First-principles data

Within DFT (r2SCAN), Cu3SrBa2O6 (space group No. 123) is found to have an energy above the convex hull of 33 meV per atom, an E_coh per atom of 4.74 eV atom⁻¹, a DOS at E_F of 0.43 per eV per atom, a γ_band of 12.2 mJ/(mol K²) and a density of 5.85 g cm⁻³.
Within r2SCAN+rVV10, Sn4AuTe2Se (space group No. 10) is found to have an energy above the convex hull of 52 meV per atom, an E_coh per atom of 3.42 eV atom⁻¹, a DOS at E_F of 0.31 per eV per atom, a γ_band of 5.84 mJ/(mol K²), a density of 7.65 g cm⁻³ and a formation energy per atom including spin-orbit coupling of -0.237 eV atom⁻¹.
Co2Ta3Ti (space group No. 42) was studied in DFT (r2SCAN), where its energy above the convex hull equals 59 meV per atom, its E_coh per atom equals 6.50 eV atom⁻¹, its DOS at E_F equals 0.82 per eV per atom, its γ_band equals 11.64 mJ/(mol K²), its density equals 13 g cm⁻³ and its formation energy per atom including spin-orbit coupling equals -0.179 eV atom⁻¹.
Within DFT (r2SCAN), ZnAu6Cu5 (space group No. 10) is found to have an energy above the convex hull of 0.0 meV per atom, an E_coh per atom of 3.54 eV atom⁻¹, a DOS at E_F of 0.29 per eV per atom, a γ_band of 8.2 mJ/(mol K²), a density of 14.73 g cm⁻³ and a formation energy per atom including spin-orbit coupling of -0.101 eV atom⁻¹.
SrFeAl11 (space group C2/m) was studied in DFT (r2SCAN), where its energy above the convex hull equals 59 meV per atom, its E_coh per atom equals 3.65 eV atom⁻¹, its DOS at E_F equals 0.38 per eV per atom, its γ_band equals 11.7 mJ/(mol K²) and its density equals 3.28 g cm⁻³.
Y8PtTe4S3 (space group R-3m) was studied in r2SCAN+rVV10, where its energy above the convex hull equals 34 meV per atom, its E_coh per atom equals 5.58 eV atom⁻¹, its DOS at E_F equals 0.39 per eV per atom, its γ_band equals 14.7 mJ/(mol K²), its density equals 6.16 g cm⁻³ and its formation energy per atom including spin-orbit coupling equals -1.818 eV atom⁻¹.
Na5CmO5 (space group No. 12) was studied in DFT (r2SCAN), where its energy above the convex hull equals 0.0 meV per atom, its E_coh per atom equals 4.05 eV atom⁻¹, its DOS at E_F equals 0.19 per eV per atom, its γ_band equals 0.55 ×10⁻⁴ k_B/K per atom, its density equals 4.74 g cm⁻³ and its total magnetic moment equals 5 μB per formula unit.
Within DFT (r2SCAN), FeLaGeH (space group No. 129) is found to have an energy above the convex hull of 59 meV per atom, an E_coh per atom of 4.31 eV atom⁻¹, a DOS at E_F of 0.08 per eV per atom, a γ_band of 0.76 mJ/(mol K²) and a density of 6.52 g cm⁻³.
Zn2AgSr6 (space group No. 12) was studied in DFT (r2SCAN), where its energy above the convex hull equals 49 meV per atom, its E_coh per atom equals 1.95 eV atom⁻¹, its DOS at E_F equals 0.75 per eV per atom, its γ_band equals 15.93 mJ/(mol K²) and its density equals 3.62 g cm⁻³.
Within DFT (r2SCAN), Zn3IrSr2Ge4 (space group No. 115) is found to have an energy above the convex hull of 94 meV per atom, an E_coh per atom of 3.47 eV atom⁻¹, a DOS at E_F of 0.43 per eV per atom, a γ_band of 10.2 mJ/(mol K²), a density of 7.17 g cm⁻³ and a formation energy per atom including spin-orbit coupling of -0.402 eV atom⁻¹.
Pt2RhV (space group No. 38) was studied in DFT (r2SCAN), where its energy above the convex hull equals 18 meV per atom, its E_coh per atom equals 5.85 eV atom⁻¹, its DOS at E_F equals 0.78 per eV per atom, its γ_band equals 7.32 mJ/(mol K²), its density equals 15.82 g cm⁻³ and its formation energy per atom including spin-orbit coupling equals -0.471 eV atom⁻¹.
ScTi2Ru3 (space group P4/mmm) was studied in DFT (r2SCAN), where its energy above the convex hull equals 0.0 meV per atom, its E_coh per atom equals 6.15 eV atom⁻¹, its DOS at E_F equals 0.31 per eV per atom, its γ_band equals 4.38 mJ/(mol K²) and its density equals 8.18 g cm⁻³.
Within DFT (r2SCAN), Pd12MnMg3 (space group No. 123) is found to have an energy above the convex hull of 8 meV per atom, an E_coh per atom of 4.03 eV atom⁻¹, a DOS at E_F of 0.91 per eV per atom, a γ_band of 34.2 mJ/(mol K²) and a density of 9.66 g cm⁻³.
Within DFT (r2SCAN), Pd3CaB (space group No. 63) is found to have an energy above the convex hull of 87 meV per atom, an E_coh per atom of 4.68 eV atom⁻¹, a DOS at E_F of 0.49 per eV per atom, a γ_band of 5.75 mJ/(mol K²) and a density of 7.86 g cm⁻³.
Pt2TiCa (space group No. 123) was studied in DFT (r2SCAN), where its energy above the convex hull equals 30 meV per atom, its E_coh per atom equals 5.49 eV atom⁻¹, its DOS at E_F equals 0.66 per eV per atom, its γ_band equals 6.28 mJ/(mol K²), its density equals 10.78 g cm⁻³ and its formation energy per atom including spin-orbit coupling equals -0.934 eV atom⁻¹.
Ta2Y3N6 (space group No. 139) was studied in DFT (r2SCAN), where its energy above the convex hull equals 115 meV per atom, its E_coh per atom equals 6.78 eV atom⁻¹, its DOS at E_F equals 0.11 per eV per atom, its γ_band equals 2.8 mJ/(mol K²), its density equals 7.84 g cm⁻³ and its formation energy per atom including spin-orbit coupling equals -1.594 eV atom⁻¹.
AgCu2Pd6 (space group No. 187) was studied in DFT (r2SCAN), where its energy above the convex hull equals 74 meV per atom, its E_coh per atom equals 3.92 eV atom⁻¹, its DOS at E_F equals 1.02 per eV per atom, its γ_band equals 21.69 mJ/(mol K²) and its density equals 10.99 g cm⁻³.
Within DFT (r2SCAN), NiLa2C4 (space group No. 72) is found to have an energy above the convex hull of 68 meV per atom, an E_coh per atom of 6.41 eV atom⁻¹, a DOS at E_F of 0.26 per eV per atom, a γ_band of 4.27 mJ/(mol K²) and a density of 5.98 g cm⁻³.
Within r2SCAN+U, Au2FeF8 (space group No. 14) is found to have an energy above the convex hull of 79 meV per atom, a DOS at E_F of 0.28 per eV per atom, a γ_band of 7.2 mJ/(mol K²), a density of 6.36 g cm⁻³ and a formation energy per atom including spin-orbit coupling of -1.611 eV atom⁻¹.
Within DFT (r2SCAN), CeRhSi2 (space group Cmcm) is found to have an energy above the convex hull of 14 meV per atom, an E_coh per atom of 5.66 eV atom⁻¹, a DOS at E_F of 0.91 per eV per atom, a γ_band of 8.56 mJ/(mol K²) and a density of 6.71 g cm⁻³. In experiments on it, the Sommerfeld coefficient is 86 mJ/(mol K²) (below about 12 K, from the heat capacity, on a polycrystal).
Within r2SCAN+rVV10, Bi2Sn6Ru (space group No. 189) is found to have an energy above the convex hull of 119 meV per atom, an E_coh per atom of 3.58 eV atom⁻¹, a DOS at E_F of 0.48 per eV per atom, a γ_band of 10.26 mJ/(mol K²), a density of 8.63 g cm⁻³ and a formation energy per atom including spin-orbit coupling of 0.054 eV atom⁻¹.
Within DFT (r2SCAN), Sr3Ba4 (space group No. 191) is found to have an energy above the convex hull of 32 meV per atom, an E_coh per atom of 1.92 eV atom⁻¹, a DOS at E_F of 0.84 per eV per atom, a γ_band of 13.86 mJ/(mol K²) and a density of 2.93 g cm⁻³.
IrRu4La2B4 (space group No. 69) was studied in DFT (r2SCAN), where its energy above the convex hull equals 17 meV per atom, its E_coh per atom equals 6.49 eV atom⁻¹, its DOS at E_F equals 0.59 per eV per atom, its γ_band equals 15.2 mJ/(mol K²), its density equals 9.64 g cm⁻³ and its formation energy per atom including spin-orbit coupling equals -0.583 eV atom⁻¹.
Within DFT (r2SCAN), ZnPt2Pd (space group No. 11) is found to have an energy above the convex hull of 38 meV per atom, an E_coh per atom of 4.57 eV atom⁻¹, a DOS at E_F of 0.74 per eV per atom, a γ_band of 7.00 mJ/(mol K²), a density of 15.84 g cm⁻³ and a formation energy per atom including spin-orbit coupling of -0.324 eV atom⁻¹.